First-principles data

When KLiO (space group Cmce) is calculated with DFT (r2SCAN), the highest vibration at Γ, without the longitudinal shift is 664 cm⁻¹.
We ran DFT (LDA) on β-CuPd and found that its density of states within about 0.2 eV of the Fermi level is 0.711 states/eV per atom, its mean Fermi velocity is 3.687 10⁵ m/s, its Drude plasma energy (mean over directions) is 5.980 eV, its resistivity times mean free path, ρλ (mean over directions) is 8.587 10⁻¹⁶ Ω m², its shear modulus (Hill average) is 61.77 GPa and its Young's modulus (Hill average) is 168.7 GPa.
When cubic AuCs (space group Pm-3m, No. 221) (pressurized to 1.5 GPa) is calculated with DFT (PBEsol), the volume is 33.0 Å³/atom. In the lab, AuCs (Pm-3m) at ambient pressure shows a volume of 38.71 Å³/atom (diffraction).
When trigonal Sn<sub>2</sub>NiPd (space group P-3m1, No. 164) is calculated with DFT (PBEsol), the elastic Debye temperature is 276.2 K.
We ran DFT (PBE) on hexagonal HfGeN<sub>2</sub> (space group P-6m2, No. 187) and found that its volume is 12.7 Å³/atom.
We ran DFT (r2SCAN) on tetragonal Ni<sub>2</sub>Si (space group I4/mmm, No. 139) and found that its volume is 12.1 Å³/atom. Measurements on Ni2Si (P63/mmc) find a volume of 10.22 Å³/atom (diffraction).
When KBH4 (space group R3m) is calculated with DFT (r2SCAN), the largest coupling of a longitudinal thickness vibration is 10.8 %, the largest longitudinal piezoelectric stress coefficient is 0.26 C/m², the largest transverse coefficient e31,f of a clamped film is 0.25 C/m², the largest harvesting figure e31,f²/ε is 1.7 GPa, the hydrostatic piezoelectric coefficient is 3.0 pC/N and the least principal strain coefficient in a field along the polar axis is -14.1 pC/N.
When a sheet of BiSbTe2Se (space group R3m) (1 layer) is calculated with LDA+SOC (remark: doubtful: it includes the strain energy of another functional's geometry), the cleavage energy is 0.36 J/m2.
We ran DFT (PBE) on Sr2TaVO6 (space group C2/m) and found that its largest atomic moment is 1.28 μB, its magnetisation is 0.00 T, its size of the spin polarisation at Fermi level is 0.0 % and its lead of parallel spins over the best other order is -38 meV per magnetic atom.
When trigonal ordered Mg<sub>0.5</sub>Cd<sub>0.5</sub>Te (space group P3m1, No. 156) is calculated with PET-OMAD-S (machine-learned potential), the volume is 33.8 Å³/atom.
When RbEu(CO3)2 (space group R-3) is calculated with DFT (r2SCAN), the volume is 15.4 Å³/atom.
When orthorhombic Zn<sub>2</sub>HgCl<sub>6</sub> (space group C222, No. 21) is calculated with r²SCAN+rVV10, the volume is 25.4 Å³/atom.
When tetragonal RuMg<sub>2</sub>Y<sub>2</sub> (space group I4/mmm, No. 139) is calculated with DFT (r2SCAN), the formation energy is -0.25 eV/atom.
When tetragonal HgCuLiCl<sub>4</sub> (space group I-4, No. 82) is calculated with DFT (r2SCAN), the formation energy is -1.06 eV/atom.
We ran DFT (r2SCAN) on La3TaO4N2 (space group Pc) and found that its density is 7.47 g/cm³ and its cohesive energy is 6.92 eV/atom.
When orthorhombic In<sub>2</sub>NiMg<sub>2</sub>Ca (space group Cmcm, No. 63) is calculated with DFT (r2SCAN), the spin polarisation of the current, negative for the minority spin is 0.0 %, the lowest plasma frequency of any direction is 4.14 eV, the highest plasma frequency of any direction is 5.28 eV, the resistivity times mean free path is 14.7 10⁻¹⁶ Ω m², the resistivity times mean free path, along the best axis is 11.9 10⁻¹⁶ Ω m² and the resistivity times mean free path, along the worst axis is 17.4 10⁻¹⁶ Ω m².
We ran DFT (LDA) on InScN2 (space group P-4m2) and found that its volume is 14.4 Å³/atom.
We ran rev-vdW-DF2 on triclinic C<sub>4</sub>H<sub>2</sub>S<sub>4</sub> (space group P1, No. 1) and found that its density is 1.94 g/cm³ and its energy above competing phases is 265 meV/atom.
When cubic CuRh<sub>2</sub>Sc (space group Fm-3m, No. 225) is calculated with DFT (r2SCAN), the centre of the filled Cu d states is -2.38 eV.
When InTlS<sub>2</sub>-III is calculated with DFT (PBEsol) (remark: without LO-TO splitting), the highest zone-center phonon is 279 cm-1.
We ran DFT (PBEsol) on RuMo (space group P-3m1) (on the lattice of RuIr) and found that its computed band gap is 0.00 eV. As measured, unstrained Mo0.5Ru0.5 (alloy) has a band gap of 0 eV (a metal, no gap).
When rhombohedral BiLiS<sub>2</sub> (space group R-3m, No. 166) is calculated with r²SCAN+rVV10, the density is 5.49 g/cm³, the energy above competing phases is -9 meV/atom and the cohesive energy is 3.45 eV/atom.
When face-centered cubic Ag (+0.75% equibiaxial strain in (001)) is calculated with DFT (PBEsol), the volume is 16.7 Å³/atom. In experiments on unstrained Ag (Fm-3m), the volume is 16.87 Å³/atom (diffraction).
We ran r²SCAN+rVV10 on tetragonal KOH·2H<sub>2</sub>O (space group I4mm, No. 107) and found that its density is 1.97 g/cm³, its energy above competing phases is 20 meV/atom and its cohesive energy is 3.59 eV/atom.